Simulation summary

half-Heusler TiPtGe, [001] axis strained uniaxially by -1% | DFT (PBEsol) (remark: without LO-TO splitting) | maximum zone-center phonon frequency (no LO-TO splitting) 252 cm-1
chalcopyrite CuGaSe2 (I-42d), at 1 GPa | DFT (PBEsol) (remark: without LO-TO splitting) | maximum zone-center phonon frequency (no LO-TO splitting) 249 cm-1 [experiment: CuGaSe2 (chalcopyrite, I-42d) at ambient pressure: highest zone-centre phonon 273 cm⁻¹ (single crystal, E mode, Raman)]
orthorhombic RuPtO4 (Cmmm), biaxial ε_∥ = -1.2%, (001) plane | HSE06 hybrid DFT (remark: doubtful: the run may have ended in a false, metastable or unconverged electronic or spin state; without LO-TO splitting) | maximum zone-center phonon frequency (no LO-TO splitting) 803 cm-1
Ba3Tb2O5Cl2 (I4/mmm) | r2SCAN meta-GGA (remark: has imaginary modes; without LO-TO splitting) | maximum zone-center phonon frequency (no LO-TO splitting) 685 cm-1
hexagonal Mo3Te4Se2 (P-6m2) | r2SCAN+rVV10 (remark: without LO-TO splitting) | maximum zone-center phonon frequency (no LO-TO splitting) 336 cm-1
B3 MgSe | r2SCAN meta-GGA (remark: without LO-TO splitting) | maximum zone-center phonon frequency (no LO-TO splitting) 272 cm-1
InCuSnS3 (P21/m) | SevenNet-l3i5 (machine-learned potential) (remark: without LO-TO splitting) | maximum zone-center phonon frequency (no LO-TO splitting) 261 cm-1
orthorhombic GeTe2 (Pbcn), [100]–[001] shear strain: +4.5% | DFT (PBEsol) (remark: without LO-TO splitting) | maximum zone-center phonon frequency (no LO-TO splitting) 154 cm-1
NbIr (P4/mmm), +0.8% biaxial strain in the (110) plane | N12 (remark: without LO-TO splitting) | maximum zone-center phonon frequency (no LO-TO splitting) 198 cm-1
AgAl7 (Pmmm) | PET-OMAD-S (machine-learned potential) (remark: without LO-TO splitting) | maximum zone-center phonon frequency (no LO-TO splitting) 303 cm-1
In3Ga2As4Sb (R3m) | optPBE-vdW (remark: without LO-TO splitting) | maximum zone-center phonon frequency (no LO-TO splitting) 238 cm-1
trigonal SrMg2Bi2 (P-3m1) | r2SCAN meta-GGA (remark: without LO-TO splitting) | maximum zone-center phonon frequency (no LO-TO splitting) 234 cm-1
ZnBiO2I (I4mm) | HSE06 hybrid DFT (remark: without LO-TO splitting) | maximum zone-center phonon frequency (no LO-TO splitting) 498 cm-1
stannite-type Cu2ZnGeS4 | r2SCAN meta-GGA (remark: without LO-TO splitting) | maximum zone-center phonon frequency (no LO-TO splitting) 373 cm-1
tetragonal TiTaGe (I4/mmm) | DFT (PBEsol) (remark: without LO-TO splitting) | maximum zone-center phonon frequency (no LO-TO splitting) 275 cm-1
C26H10N4 (P-1) | r2SCAN+D3(BJ) (remark: without LO-TO splitting) | maximum zone-center phonon frequency (no LO-TO splitting) 3205 cm-1
orthorhombic La2ZnS4 (Pnma) | r2SCAN+rVV10 (remark: without LO-TO splitting) | maximum zone-center phonon frequency (no LO-TO splitting) 342 cm-1
triclinic ordered Ge0.3125Si0.6875 (P1) | r2SCAN meta-GGA (remark: without LO-TO splitting) | maximum zone-center phonon frequency (no LO-TO splitting) 499 cm-1
rhombohedral Li2HfWO6 (R-3) | r2SCAN meta-GGA (remark: without LO-TO splitting) | maximum zone-center phonon frequency (no LO-TO splitting) 903 cm-1
tetragonal V2O5 (I4/mmm) | r2SCAN+rVV10 (remark: without LO-TO splitting) | maximum zone-center phonon frequency (no LO-TO splitting) 1042 cm-1 [experiment: V2O5 (Pmmn): highest zone-centre phonon 992 cm⁻¹ (Raman spectroscopy)]
tetragonal Ba2CoGe2O7 (P-421m) | r2SCAN+U (remark: without LO-TO splitting) | maximum zone-center phonon frequency (no LO-TO splitting) 838 cm-1
monoclinic Ag2Al (C2/m) | r2SCAN meta-GGA (remark: without LO-TO splitting) | maximum zone-center phonon frequency (no LO-TO splitting) 245 cm-1
orthorhombic ordered Cd0.75Zn0.25S (Amm2) | DFT (PBEsol) (remark: without LO-TO splitting) | maximum zone-center phonon frequency (no LO-TO splitting) 308 cm-1
L21 TiCu2Al, [110] axis strained uniaxially by -1.5% | DFT (PBEsol) (remark: without LO-TO splitting) | maximum zone-center phonon frequency (no LO-TO splitting) 307 cm-1
rhombohedral Sr2BiSbO6 (R-3), at 8 gigapascals | r2SCAN meta-GGA (remark: without LO-TO splitting) | maximum zone-center phonon frequency (no LO-TO splitting) 734 cm-1
NbRu2Al (Fm-3m), -0.8% uniaxial strain along [001] | DFT (PBEsol) (remark: without LO-TO splitting) | maximum zone-center phonon frequency (no LO-TO splitting) 314 cm-1
tetragonal ordered GeS0.5Se0.5 (P4/mmm) | PET-OMAD-S (machine-learned potential) (remark: without LO-TO splitting) | maximum zone-center phonon frequency (no LO-TO splitting) 118 cm-1
FePdNi (C2/m) | DFT (PBEsol) (remark: without LO-TO splitting) | maximum zone-center phonon frequency (no LO-TO splitting) 264 cm-1
orthorhombic TaW5 (Cmmm), [001] axis strained uniaxially by -1.2% | SevenNet-l3i5 (machine-learned potential) (remark: without LO-TO splitting) | maximum zone-center phonon frequency (no LO-TO splitting) 195 cm-1
MgAg2TiS4 (I-4) | r2SCAN+D3(BJ)-ATM (remark: without LO-TO splitting) | maximum zone-center phonon frequency (no LO-TO splitting) 412 cm-1
tetragonal SrCaLaBiO6 (P-4n2) | r2SCAN meta-GGA (remark: has imaginary modes; without LO-TO splitting) | maximum zone-center phonon frequency (no LO-TO splitting) 692 cm-1
hexagonal ordered WSe1.5Te0.5 (P-6m2) | r2SCAN+D3(BJ) (remark: without LO-TO splitting) | maximum zone-center phonon frequency (no LO-TO splitting) 306 cm-1